Co2 Pt1 Ti1 [P4/mmm] (-1.5% biaxial strain in the (001) plane) was studied in PBEsol (remark: doubtful: the cell isn't fully relaxed), where its volume equals 12 Å³ per atom.
As1 Sn1 Y2 [Cmcm] was studied in r2SCAN+rVV10, where its nearest neighbours (Y–As) equals 2.79 Å and its nearest neighbours (Sn–Sn) equals 3.01 Å.
Within r2SCAN+U, Mg2 Mn1 O6 Sb1 [P1] is found to have a mean electron effective mass of 5.10 electron masses.
Within r²SCAN, Nb2 O5 [P1] is found to have a mean electron effective mass of 0.75 electron masses. In experiments on Nb2 O5 (α), the electron mass is 4 m_e (oxygen-deficient, n-type, Seebeck effect).
Within HSE06, Sr6SnO8 [Fm-3m] is found to have a computed smallest direct gap of 4.038 eV and a hole mass (harmonic mean over directions) of 1.255 m_e.
Ga3 Pt1 Sc3 [C2/m] was studied in r²SCAN, where its electrons per atom (filled shells, Ga 4p) equals 2.6 and its band centre from the Fermi level (filled shells, Ga 4p) equals -2.47 eV.
Y3Cu4Zn2 [Amm2] was studied in r²SCAN, where its states at the Fermi level per eV per atom of its element (Y 4d) equals 1.05, its states at the Fermi level per eV per atom of its element (Cu 3d) equals 0.088 and its states at the Fermi level per eV per atom of its element (Zn 3d) equals 0.009.
Within r2SCAN with HSE06 band edges, a Ge-on-Mg antisite defect in Ca1 Ge1 Mg3 N4 [Cm] (site 2a at 0.34 0 0.54, in equilibrium with the phases into which the crystal would decompose) is found to have a formation energy with Fermi level at valence band top (charge +2) of -1.65 eV and a formation energy with Fermi level at valence band top (charge 0) of 2.29 eV.
Ag2 Cd1 S3 Se1 Sn1 [Cm] was studied in r2SCAN+rVV10 and r2SCAN, where its electron Frohlich coupling equals 0.283, its electron polaron binding equals 8.0 meV, its electron polaron mass equals 0.11 m_e, its hole Frohlich coupling equals 0.675, its hole polaron binding equals 19 meV and its mean longitudinal polar phonon equals 28 meV.
Within r²SCAN, As2 Gd1 K2 O8 Rb1 [P-3m1] is found to have an effective density of valence states at 300 K of 1.9e+20 per cm³, a distance to the next valence band of its spin of 0.08 eV and a distance to the valence top of the other spin of 0.07 eV.
Cu1 O3 Sr2 [Immm] was studied in LDA, where its density of states within about 0.2 eV of the Fermi level equals 0.114 states/eV per atom.
Al0.8125Ga0.1875N/GaN on GaN(0001) was studied in HSE06 + spin-orbit coupling (remark: this method failed a lab check: barrier for holes), where its hole barrier from the first layer into the second equals -0.427 eV.
Within r2SCAN shifted to the HSE06 gap, Np1 O4 Ta1 [P2/c] is found to have a computed onset above band gap of 0.09 eV, an onset of direct absorption at 10 per μm of 2.32 eV, a direct absorption at 589 nm of 0.00 per μm and an efficiency of an ideal solar cell 0.5 μm thick by direct absorption of 16.7 %.
Within r²SCAN, Ba1 Ni1 O3 [P6_3mc] (+1% biaxial strain in the (0001) plane) (remark: doubtful) is found to have a volume of 13 Å³ per atom. In experiments on unstrained Ba1 Ni1 O3 (P63mc), the volume is 13.20 Å³/atom (diffraction).
Ba2CaZn6 [P6/mmm] was studied in r²SCAN, where its plasma frequency equals 4.51 eV, its rms Fermi velocity equals 5.56 ×10⁵ m/s, its resistivity times mean free path equals 15.1 ×10⁻¹⁶ Ω m², its lowest plasma frequency equals 4.38 eV, its highest plasma frequency equals 4.74 eV and its resistivity times mean free path along best axis equals 11.6 ×10⁻¹⁶ Ω m².
Within r²SCAN, Co3 Ga2 Mn1 V2 [Pn-3m] is found to have a plasma frequency of 2.04 eV, a rms Fermi velocity of 2.67 ×10⁵ m/s, a resistivity times mean free path of 33.3 ×10⁻¹⁶ Ω m² and a spin polarisation of current of 100 %.
O2 S1 Sc1 Y1 [P2_1/m] was studied in r2SCAN shifted to the HSE06 gap, where its onset of direct absorption at 1 per μm equals 4.54 eV, its computed onset above band gap equals 0.56 eV, its onset of direct absorption at 10 per μm equals 4.78 eV, its direct absorption at 589 nm equals 0.00 per μm and its efficiency of an ideal solar cell 0.5 μm thick by direct absorption equals 0.0 %.
Within HSE06, In3P2Sb [P-4m2] is found to have a lowest optical phonon at the zone centre (negative if imaginary) of 34.59 cm⁻¹.
Ni2PtAl3 [P3m1] was studied in HSE06, where its volume equals 13 Å³ per atom.
CdAl4As4Se [R3m] was studied in r²SCAN, where its shear modulus equals 36.9 GPa, its Young's modulus equals 94.1 GPa, its Poisson ratio equals 0.28, its density equals 4.17 g/cm³, its hydrostatic bulk modulus equals 70.5 GPa and its universal anisotropy index equals 0.62.
Fe6 La1 Mo6 O36 Sr11 [P1] was studied in r2SCAN+U, where its shear modulus equals 61 GPa and its Young's modulus equals 163 GPa.
Within HSE06, Ca8 Fe3 N8 [C2/m] is found to have a computed gap of one spin of 1.75 eV.
Within r2SCAN+rVV10, Ce2PbAt2 [P-3m1] is found to have a mean Bader charge (Ce) of 1.55 e, a mean Bader charge (Pb) of -1.78 e and a mean Bader charge (At) of -0.66 e.
Ba6 Sr23 [Fm-3m] was studied in r²SCAN, where its magnetisation equals 0.013 T and its spin polarisation at Fermi level equals 11 %.